formula & space group & system & observed & theory & remark & result \\
\hline
ThAu$_2$ & P6/mmm, No. 191 & - & - & r2SCAN & - & density of states at the Fermi energy including spin-orbit interaction 0.52 per eV per atom \\
Hf$_3$Cu$_8$ & Pnma, No. 62 & - & volume = 14.31 Å³/atom (diffraction) & r2SCAN & - & atomic volume 14 Å³/atom \\
Mn$_3$CoB$_4$ & Pm, No. 6 & j: 0.38, double counting: fixed, bands: pbesol, kelvin: 600 & - & PBEsol+DMFT at 600 K with J = 0.38 eV and a fixed double counting, paramagnetic & - & paramagnetic DMFT band gap 0.0 eV; DFT+DMFT mass enhancement factor 1.53; linear specific-heat coefficient γ (DMFT, per f.u.) 34.7 mJ/(mol K²); largest dynamically screened local magnetic moment along a single axis in the paramagnetic phase (DMFT) 0.56 μB; maximum root-mean-square z component of the instantaneous local moment in DMFT 1.82 μB \\
ordered Hf$_{0.5}$Zr$_{0.5}$SnS$_4$ & C2/m, No. 12 & +2.4% (001) biaxial strain & - & r2SCAN & - & longest center-to-vertex distance in the Sn coordination polyhedron 2.636 Å; lattice strain Δd/d$_0$ of the (001) planes -1.046 % \\
LaIrGe & P6$_3$/mmc, No. 194 & - & - & r2SCAN & - & absorption cross section per particle volume (C$_{abs}$/V) for a small sphere immersed in water, 400 to 700 nm 17 μm²/μm³; absorption cross section per particle volume (C$_{abs}$/V) for a small sphere immersed in water, 700 to 1350 nm 6.8 μm²/μm³ \\
P-4m2 Si3Ge(110) [diamond structure (100)] on I-42d ZnSnP2(100) & - & - & - & r²SCAN+rVV10 & not checked against measurements & valence band lineup (Si$_3$Ge measured from ZnSnP$_2$) -0.09 eV; conduction band lineup (Si$_3$Ge measured from ZnSnP$_2$) -0.93 eV \\
MgBeF$_4$ & I4$_1$/amd, No. 141 & - & - & r²SCAN+U, scaled to measurement & - & r2SCAN+U-derived photon energy of Mn(II) emission 2.34 eV \\
V$_4$CrFe & P4/mmm, No. 123 & (001)-plane biaxial strain: +2%, cell clamped out of plane & - & LDA & - & DOS within ~0.2 eV of E$_F$ 0.703 states/eV per atom; energy difference ΔE with respect to the unstrained lattice 16.26 meV atom⁻¹; ⟨σ$_∥$⟩ (tension positive) 10.84 GPa \\